| crystal | symmetry | case | theory | remark | result | observed |
|---|---|---|---|---|---|---|
| LiAg3Ta4O12(02-21) surface | R3c, No. 161 | - | r²SCAN | may be polar | surface energy 1.24 J/m2 | - |
| CaGaN | P4/nmm | spin-orbit: if heavy | phonons alone in r2SCAN, at 300 K | - | phonon-limited resistivity at 300 K in r2SCAN, with any correction for spin-orbit coupling 14.09 μΩ cm; mean free path of electrons at 300 K in r2SCAN, with any correction for spin-orbit coupling 17.8 nm | - |
| LiSr2(CN2)I3 | Fd-3m, No. 227 | - | r²SCAN | - | field gradient Vzz (Li) 0.00 ×10²¹ V/m²; field gradient Vzz (Sr) -2.89 ×10²¹ V/m²; field gradient's asymmetry (Sr) 0.00; quadrupole coupling size (Sr) 21.3 MHz; highest NQR line (Sr) 3.56 MHz; field gradient Vzz (C) -4.16 ×10²¹ V/m² | - |
| CuCdSi3As5 | P1, No. 1 | no spin | r2SCAN+rVV10 | - | density 4.87 g/cm³; cohesive energy 3.64 eV/atom | - |
| MgZn2Ge3As6 | C2, No. 5 | - | r²SCAN | - | mean distance from Zn to its 4 nearest neighbours 2.436 Å | - |
| antifluorite Mg2Ge | Fm-3m, No. 225 | - | r²SCAN | without LO-TO splitting | top optical phonon 262 cm-1 | - |
| Ga7AlSb8 | F-43m | interstitial Ga | r2SCAN+rVV10 with HSE06 band edges | further charges may be stable | transition level above valence band (+1/0) 0.92 eV; transition level below conduction band (+1/0) 0.01 eV | - |
| zinc blende AlAs | - | -3% biaxial strain in the (001) plane | GGA-PBEsol | without LO-TO splitting | top optical phonon 371 cm-1 | unstrained AlAs (zinc blende, F-43m): highest zone-centre phonon = 363 cm⁻¹ (Raman) |